At the MACE-MPA-0 (machine-learned potential) level, BiHgOTe (Cmme) (at 1.5 GPa) shows a lowest optical phonon at the zone centre (negative if imaginary) of -27.48 cm⁻¹.
At the r2SCAN+D4 level, double perovskite NbInCa₂O₆ shows a volume of 12.4 Å³ per atom. In experiments on NbInCa2O6 (P21/c), the volume is 12.52 Å³/atom (diffraction).
At the r2SCAN level, a neutral Mg vacancy defect (site 2 of 2) in InAgMg₂S₄ (Cm) (32-atom cell) (remark: doubtful: the moment doesn't fit the electron count, so bands are partly filled on this k-mesh) shows a net spin moment of the cell of 0.940 μB and a largest spin moment on one atom of 0.225 μB.
At the r2SCAN level, OsNi₃Ce₂ (R-3m) shows a theoretical band gap with spin-orbit coupling of 0.00 eV.
At the r2SCAN+rVV10 level, Ba(OH)Br·2H2O (P4/nmm) shows an electron density of states mass of 0.90 m_e, an effective density of conduction states at 300 K of 2.1e+19 per cm³, a distance to the next conduction band of 0.15 eV, a hole mass of 5.0 m_e, a hole density of states mass of 8.7 m_e and an effective density of valence states at 300 K of 6.5e+20 per cm³.
At the r2SCAN level, Zn₃Hf₃C (Fd-3m) shows a rms displacement along one axis at 298 K (Hf) of 0.063 Å, a rms displacement along one axis at 298 K (Zn) of 0.077 Å and a rms displacement along one axis at 298 K (C) of 0.067 Å.
According to PBEsol, GaTi₄O₂S (P-6m2) (remark: without LO-TO splitting) has a highest zone-center phonon frequency of 465 cm⁻¹.
At the r2SCAN+U level, Li2NiMn(PO4)2 (Pmc21) shows a density of 3.66 g/cm³ and an energy above competing phases of 5 meV/atom.
According to r2SCAN+rVV10, ZnBaCl₄ (Pbcn) has a bulk modulus of 29 GPa.
At the r2SCAN with HSE06 band edges level, amorphous Si3N4 on Si(001) (remark: this method missed its lab check) shows a hole barrier of 1.69 eV and a photoemission threshold of 2.08 eV. When the interface of Si with Si3N4 (amorphous) is measured, the valence band offset is 2 eV (Si's edge is the higher, film, approximate).
At the r2SCAN with HSE06 band edges level, a substitutional N impurity at the O site in ZnAgAsO₄ (I-4) (in equilibrium with the phases into which the crystal would decompose) shows a formation energy with Fermi level in mid gap of 4.08 eV.
At the r2SCAN level, Al₂BiLaO₆ (Imm2) shows a theoretical non-polar reference's band gap of 2.71 eV.
According to r2SCAN with HSE06 band edges, crystalline MoVN₂ on top of a-Al₂O₃, with 4.5 interfacial O atoms per nm² (remark: a learned potential made the glass; doubtful) has a hole barrier of 2.867 eV.
At the HISS level, RhTeS₂ (C2/m) shows a bulk modulus of 106 GPa.
At the r2SCAN with HSE06 band edges level, a Li vacancy defect in AlLiK₂P₂ (Ibam) (remark: further charges may be stable) shows a unpaired electrons (charge 0) of 1 and a unpaired electrons (charge -1) of 0.00.
At the r2SCAN+rVV10 level, L12 Au₃Ag shows an elongation of the equilibrium shape of 1, a flatness of the equilibrium shape of 1, a share of the equilibrium shape on its main form of face of 43 %, a mean surface energy of the equilibrium shape of 1.314 J/m², a formation energy of a 5 nm particle of 0.118 eV per atom and a sphericity of the equilibrium shape of 0.96.
At the r2SCAN level, AlCrV₂ (P4/mmm) shows a wavelength (dip in reflectance) of 460 nm and a reflectance (dip in reflectance) of 53 %.
According to r2SCAN+U, WMnCaSrO₆ (F-43m) has a distance to the next valence band of its spin of 0.01 eV.
At the r2SCAN+U level, Mn₅Mg₇O₁₂ (P3m1) shows a shear modulus of 99.5 GPa, a Young's modulus of 248 GPa, a Poisson ratio of 0.25, a density of 4.41 g/cm³, a hydrostatic bulk modulus of 163 GPa and a universal anisotropy index of 0.16.
At the EAM (force field) level, CuAgPt (I4mm) (remark: doubtful: it relaxed to a cell whose proportions differ from the given one's by over 8%) shows an elastic constant C44 of 70.09 GPa, a Poisson's ratio (Hill average) of 0.347, a longitudinal speed of sound in a polycrystal of 3.938 km/s, a transverse speed of sound in a polycrystal of 1.906 km/s and an elastic Debye temperature of 262.8 K.
According to r2SCAN+rVV10, TiUCsSe₅ (Pmma) has a volume of 27.4 Å³ per atom.
According to r2SCAN+U+rVV10, CsSrMnBr5 (C2/c) has a volume of 38.9 Å³ per atom.
At the r2SCAN level, the (2-1-11) surface plane of Ti₆ON₂ (P-31m) shows a work function of 3.99 eV.
According to r2SCAN, the (111) surface plane of Pd₅Y₃ (Cmcm) (terminated by Y over Y and 2 Pd) has an outer atoms move out from slab middle (Y) of -0.28 Å.
At the PBEsol level, chalcopyrite GaInAs₂ shows a volume of 25.3 Å³ per atom.
According to r2SCAN+rVV10, a vertical MoₓW₁₋ₓTe₂ (x = 0.25)/SnS heterostructure of monolayers has a binding energy of 19.58 meV/Å², a spacing of 3.572 Å and an interface dipole of -0.044 eV.
At the HSE06 level, Sr2SnH8 (C2/m) (-1% biaxial strain in the (001) plane) shows a lattice constant a of 9.784 Å, a lattice constant b of 7.460 Å, a lattice constant c of 4.626 Å, a density of 3.143 g/cm³, a mean distance to the nearest neighbour of 2.051 Å and a shortest distance from H to its first shell of neighbours of 1.777 Å.
According to r2SCAN, BiAg₆Au₂ (Immm) (remark: doubtful: the k-mesh, or the interpolation on it, may be too coarse) has a lattice constant a of 3.093 Å, a lattice constant b of 8.897 Å, a lattice constant c of 12.30 Å and a longest distance from Bi to its first shell of neighbours of 3.093 Å.
According to r2SCAN with HSE06 band edges, an O vacancy defect in NaPrSe₂O₈ (P-1) (site 2i at 0.44 0.41 0.18) (remark: further charges may be stable) has a zero phonon line (electron capture at charge +1) of 4.41 eV, a relaxation energy (electron capture at charge +1) of 1.17 eV, a mean phonon energy (electron capture at charge +1) of 59 meV, a lower bound on the Huang Rhys factor (electron capture at charge +1) of 19.9, a classical barrier to nonradiative capture (electron capture at charge +1) of 2.26 eV and an emission peak if radiative (electron capture at charge +1) of 3.24 eV.
According to r2SCAN+U, VHfCrO₆ (P4₂nm) has a Curie temperature of 37 K, a mean field temperature of 47 K, a Curie Weiss temperature of 47 K, a magnon bandwidth of 13 meV, a spin wave stiffness of 39 meV Å² and an exchange stiffness of 0.49 pJ/m.
According to r2SCAN + SOC, C₁₅H₃₀O₄ (P1) has a r2SCAN gap with the coupling of 5.78 eV.
At the r2SCAN level, Ba2NbWN5 (Cmc21) (at 300 K) shows a lattice thermal conductivity within one 100 nm grain (a) of 5.4 W/(m K), a lattice thermal conductivity within one 100 nm grain (b) of 1.1 W/(m K) and a lattice thermal conductivity within one 100 nm grain (c) of 1.4 W/(m K).